DFT results

Formula, Space group, observed, Theory, Result
Ge(BF4)2, C2, -, r2SCAN+rVV10, hole effective mass m_h* at 9° to the [10−1] axis 3.3 m0; hole effective mass m_h* at 16° to the [101] axis 8.8 m0; hole effective mass along the b axis 9.0 m0
monoclinic KRaSiO4H, #4, -, r²SCAN, hole effective mass m_h* at 2° to the [10−1] axis 4.7 m0; hole effective mass along the b axis 5.8 m0; effective mass of holes in the [101] direction 14 m0
triclinic HfCsCl14, #1, -, r2SCAN+rVV10, hole effective mass at 11° from the b axis 7.3 m0; m_h at 20° to [100] 21 m0; hole effective mass at 7° from the normal to the ab plane 48 m0
monoclinic IrScCl6, #5, -, r2SCAN+rVV10, effective hole mass along a direction tilted 15° from the c axis 2.2 m0; hole mass 15° off the bc-plane normal 3.1 m0; hole effective mass along the b axis 4.5 m0
trigonal Ti2OF5, #154, -, r2SCAN+U, "hole effective mass in the ab plane 3.2 m0; c-axis hole mass m_h,c 40 m0"
triclinic C12H8Cu3N14O6, #2, -, r2SCAN+rVV10, hole effective mass m_h* at 25° to the [111] axis 4.2 m0; hole effective mass m_h* at 7° to the [1−11] axis 11 m0; hole effective mass m_h* at 17° to the [1−1−1] axis 39 m0
RbCoF3, Cmcm, -, r2SCAN+U, "c-axis hole mass m_h,c 40 m0"
rhombohedral AcKO2, #166, -, r²SCAN, "hole effective mass in the ab plane 1.5 m0; c-axis hole mass m_h,c 6.6 m0"
triclinic C23H40N2O5, #1, -, r2SCAN+rVV10, effective hole mass parallel to a 9.2 m0
triclinic cobalt manganite (CoMn2O4), #1, -, r2SCAN+U, hole effective mass at 11° from the b axis 4.9 m0; hole effective mass m_h* at 17° to the [101] axis 11 m0; hole effective mass m_h* at 23° to the [10−1] axis 25 m0
rhombohedral Cu3LaS3, #148, -, r²SCAN, "hole effective mass in the ab plane 0.72 m0; c-axis hole mass m_h,c 1.8 m0"
C15H14N4O5, P-1, -, r2SCAN+rVV10, hole effective mass m_h* at 19° to the [111] axis 3.2 m0; effective hole mass along a direction tilted 12° from the c axis 9.4 m0
monoclinic rubidium aluminum sulfate (RbAl(SO4)2), #12, -, r²SCAN, hole effective mass along the b axis 1.4 m0; hole effective mass m_h* at 2° to the [10−1] axis 8.2 m0; hole effective mass m_h* at 3° to the [101] axis 33 m0
triclinic ZnCs2P2Se6, #2, -, r2SCAN+rVV10, hole effective mass m_h* at 22° to the [1−1−1] axis 3.0 m0; hole effective mass m_h* at 13° to the [01−1] axis 3.3 m0; hole mass 18° off the bc-plane normal 6.4 m0
trigonal RhBaAsO6, #149, -, r²SCAN, "hole effective mass in the ab plane 5.6 m0; c-axis hole mass m_h,c 6.5 m0"
orthorhombic TmSeO3Cl, #62, -, r²SCAN, "effective hole mass parallel to a 2.5 m0; c-axis hole mass m_h,c 3.3 m0; hole effective mass along the b axis 8.0 m0"
Tl6SnBr8, R-3, -, r2SCAN+rVV10, "hole effective mass in the ab plane 2.9 m0; c-axis hole mass m_h,c 6.5 m0"
orthorhombic CrBeNaSe3, #63, -, r²SCAN, "c-axis hole mass m_h,c 0.39 m0; effective hole mass parallel to a 0.51 m0; hole effective mass along the b axis 7.5 m0"
monoclinic UFrI6, #5, -, r2SCAN+U, hole effective mass along the b axis 0.97 m0; hole effective mass m_h* at 13° to the [10−1] axis 2.6 m0; hole effective mass m_h* at 16° to the [101] axis 4.5 m0
rhombohedral CaHfS3O12, #161, -, r²SCAN, "hole effective mass in the ab plane 25 m0; c-axis hole mass m_h,c 7.2 m0"
rhombohedral IrTlK2Br6, #148, -, r2SCAN+rVV10, "hole effective mass in the ab plane 2.6 m0; c-axis hole mass m_h,c 2.5 m0"
hexagonal LuEuSi4N7, #186, -, r²SCAN, "hole effective mass in the ab plane 13 m0; c-axis hole mass m_h,c 20 m0"
monoclinic Sr2K4SiP4, #9, -, r2SCAN+rVV10, hole effective mass along the b axis 2.8 m0; effective hole mass along a direction tilted 7° from the c axis 3.5 m0; hole mass 7° off the bc-plane normal 5.6 m0
hexagonal germanium monosulfide (GeS), #186, "GeS (orthorhombic layered, Pnma): hole mass 2.44 m_e (along c, 77 K, ARPES)", r2SCAN+rVV10, "hole effective mass in the ab plane 2.1 m0; c-axis hole mass m_h,c 0.20 m0"
orthorhombic C6H8Cl2F3N3, #63, -, r2SCAN+rVV10, "hole effective mass along the b axis 0.82 m0; c-axis hole mass m_h,c 0.89 m0"
tetragonal BiSr2Ba2SbO, #107, -, r2SCAN+rVV10, "hole effective mass in the ab plane 0.20 m0; c-axis hole mass m_h,c 3.5 m0"
CeTbAgS4, Imma, -, r2SCAN+rVV10, "c-axis hole mass m_h,c 1.4 m0; hole effective mass along the b axis 1.8 m0; effective hole mass parallel to a 2.2 m0"
NiMoO4, Cmcm, -, r2SCAN+U, "hole effective mass along the b axis 2.5 m0; c-axis hole mass m_h,c 2.9 m0; effective hole mass parallel to a 3.5 m0"
hexagonal Sr2Li3C6O6N6F, #176, -, r²SCAN, "hole effective mass in the ab plane 7.3 m0; c-axis hole mass m_h,c 2.5 m0"
NaPbPdO4, C2/c, -, r²SCAN, hole effective mass at 19° from the normal to the ab plane 2.2 m0; hole effective mass along the b axis 4.3 m0; m_h at 19° to [100] 14 m0
CsMgPdF5, Imma, -, r²SCAN, "effective hole mass parallel to a 0.50 m0; c-axis hole mass m_h,c 19 m0; hole effective mass along the b axis 26 m0"
Li2DySbS4, P2/m, -, r²SCAN, effective hole mass along a direction tilted 13° from the c axis 0.18 m0; hole mass 13° off the bc-plane normal 0.69 m0; hole effective mass along the b axis 1.0 m0